Calculated properties

crystal  space group  case  lab value  functional  remark  result
tetragonal silver iodide  P4/nmm  -  AgI (phase not stated): cohesive energy = 109 kcal/mol; AgI (β, wurtzite, P63mc): density = 5.67 g/cm³  r²SCAN+rVV10  -  density 6.27 g/cc; E_compound − E_competing phases -94 meV per atom; cohesive energy E_c 2.58 eV/atom
rhombohedral HgGeB2O6  R-3  -  -  r2SCAN meta-GGA  -  conduction-band density of states effective mass 0.50 m₀; electron effective mass in the lightest direction 0.44 m₀; maximum directional electron effective mass 0.70 m₀; interband spacing to the next-higher band at the electron band edge 3.36 eV; hole density-of-states effective mass 6.84 m₀; hole effective mass in the lightest direction 1.56 m₀
antifluorite sodium telluride  -  -  volume = 32.60 Å³/atom (diffraction)  r2SCAN meta-GGA  -  volume 32.1 Å^3/atom
trigonal Zn2Mn2LiP3  P3m1  -  -  HSE06 hybrid DFT  -  calculated bandgap energy 1.11 eV
alpha-titanium  -  at 4.5 GPa  -  DFT (PBEsol)  doubtful  average v_F 2.644 10⁵ m/s
BaPt4Zn4  I4/m  no spin  -  r²SCAN+rVV10  -  density 11.40 g/cc; cohesive energy E_c 4.26 eV/atom; total density of states (TDOS) at E_F 0.31 per eV per atom
tetragonal Pt2GeSi  P4mm  -  -  r2SCAN meta-GGA  -  volume 15.3 Å^3/atom
cubic SnMo3V4  Im-3m  -  -  DFT (PBE)  -  density 8.40 g/cc; cohesive energy E_c 5.49 eV/atom; total density of states (TDOS) at E_F 0.58 per eV per atom